Computed values

BHS (Cc) by r2SCAN -> density 2.16 g/cm³, energy above competing phases 59 meV/atom, cohesive energy 4.18 eV/atom
sphalerite (ZnS), +2% biaxial strain in the (001) plane, other dimensions held by PBEsol -> energy relative to the unstrained cell 6.176 meV/atom
ZrMnRbF₆ (#216) by r2SCAN+U -> density 3.74 g/cm³, energy above competing phases 227 meV/atom
Ge₃O₄F₄ (#10) by r2SCAN+rVV10 -> bulk modulus 79 GPa
TiHfN₂ (#160) by PET-MAD-S 1.6 (machine-learned potential) -> bulk modulus 187 GPa
Mn₅O₆ (#12) by r2SCAN+U -> formation energy -1.99 eV per atom
Ga₂AlYN₄ (#82), +1.6% uniaxial strain along [001], other dimensions held by mBJ -> theoretical smallest direct gap 3.638 eV
NaCl-type MgSe by PBEsol -> bulk modulus 66 GPa [experiment: bulk modulus 62.8 GPa (powder, energy-dispersive X-ray diffraction under pressure)]
(001) TaSi₂ surface (#139), 16.3 Å film by PBE (remark: doubtful: it includes the strain energy of another functional's geometry) -> surface energy 1.92 J/m²
GaCuAg (#156) by r2SCAN -> lowest optical phonon at the zone centre (negative if imaginary) 66.90 cm⁻¹
CoVRbH₆ (#12) by r2SCAN -> density 3.85 g/cm³, cohesive energy 2.85 eV/atom, states at Fermi level 0.27 per eV per atom
Tc₂LaNaO₆ (#148) by r2SCAN+rVV10 -> largest atomic moment 1.52 μB, magnetisation 0.00 T
MgZn2 (P6/mmm) by a learned potential, Reuss's bound at 300 K, on a structure that the potential relaxed and DFT didn't -> Reuss bulk modulus at 300 K by a learned potential 51.5 GPa [experiment: MgZn2 (P63/mmc): bulk modulus 60.2 GPa (single crystal, Hill average of measured single-crystal elastic constants)]
CdBeSSe (#156), -2.25% biaxial strain in the (0001) plane, other dimensions held by PBEsol -> mean distance to the nearest neighbour 2.256 Å, shortest distance from Se to its first shell of neighbours 2.175 Å, longest distance from Se to its first shell of neighbours 2.175 Å
(11-20) Zn₂CdSeTe₂ surface (#156), 4.3 Å film by GLLB-SC -> theoretical smallest direct gap 3.828 eV
ScB₂C₂ (#127) by r2SCAN -> density of states within about 0.2 eV of the Fermi level 0.179 states/eV per atom
Al₃Rh (#221) by PBEsol -> density of states within about 0.2 eV of the Fermi level 0.314 states/eV per atom, shear modulus (Hill average) 52.34 GPa, Young's modulus (Hill average) 140.4 GPa, elastic constant C11 216.6 GPa, elastic constant C12 112.8 GPa, elastic constant C44 52.63 GPa
AlRe₃Th₂ (#194) by r2SCAN -> logarithmic mean energy of the phonons that couple in r2SCAN 10.6 meV, London penetration depth without defects in r2SCAN 81 nm, coherence length without defects 101 nm, spread of the superconducting gap over the Fermi surface in r2SCAN 31 %, product of λ and the phonons' mean square energy in r2SCAN 122 meV²
Al₃AsSb₂ (#44) by PBEsol -> mean electron effective mass 0.34 electron masses
Ca2HfZrN4 (R-3m) by DD-r2SCANH with spin-orbit coupling -> excess of the least direct gap over the band gap by DD-r2SCANH 0.74 eV
PbBaI (#129) by r2SCAN, from the optical spectrum -> plasma energy of the free electrons 4.62 eV
Dy₂OS₂ (#14) by Boltzmann equation in r2SCAN -> share of the lattice thermal conductivity that is tunnelling between modes at 300 K by the Boltzmann equation in r2SCAN 6 %, mean lattice thermal conductivity in r2SCAN at 300 K 3.74 W/(m K), ratio of the best direction's lattice thermal conductivity to the worst's at 300 K by the Boltzmann equation in r2SCAN 1.36, lattice thermal conductivity in its worst direction at 300 K by the Boltzmann equation in r2SCAN 3.16 W/(m K), mean width of the phonons, as a share of their frequency, in r2SCAN at 300 K 1.5 %
Sr2FeScO5 (Ima2) by r2SCAN+U -> theoretical least direct gap 3.10 eV
Li11Mg2N5 (R3m) by r2SCAN -> density 1.96 g/cm³, energy above competing phases 46 meV/atom, cohesive energy 2.99 eV/atom
moissanite-6H (SiC), +3% uniaxial strain along [0001], other dimensions held by GFN1-xTB (tight binding) -> mean electron effective mass 0.63 electron masses [experiment: unstrained SiC (6H, P63mc): electron mass 0.69 m_e]
MnLiTe₂ (#123) by r2SCAN -> largest atomic moment 4.32 μB, magnetisation 0.50 T, size of the spin polarisation at Fermi level 70 %, lead of parallel spins over the best other order 48 meV per magnetic atom
hexagonal TiB₂ by PBEsol (remark: without LO-TO splitting) -> highest zone-center phonon frequency 903 cm⁻¹
HfCoO₃ (#148) by r2SCAN+U -> net magnetic moment 0.00 μB per atom
TiPb₃O₆ (#100) by PBEsol, of the electrons alone, at long wavelengths -> refractive index 2.549, birefringence 0.106
CsIn3 (I-4m2) by r2SCAN -> density 5.53 g/cm³, energy above competing phases -32 meV/atom, cohesive energy 2.25 eV/atom
Ti₂SrBaO₆ (#160) by r2SCAN -> net magnetic moment 0.00 μB per atom
half-Heusler SnPtHf by HSE06 -> theoretical least direct gap 2.46 eV